What is the first ionization energy of chlorine? It is 12.97 eV.

Neon's first ionization energy is 21.56 eV.

The first ionization energy of the tellurium atom is 9.01 eV.

The measured first ionization energy of argon is 15.76 eV.

The measured first ionization energy of calcium is 6.11 eV.

What is the first ionization energy of arsenic? It is 9.79 eV.

The measured first ionization energy of neodymium is 5.53 eV.

The first ionization energy of the titanium atom is 6.83 eV.

The measured first ionization energy of potassium is 4.34 eV.

For plutonium, the first ionization energy is 6.03 eV.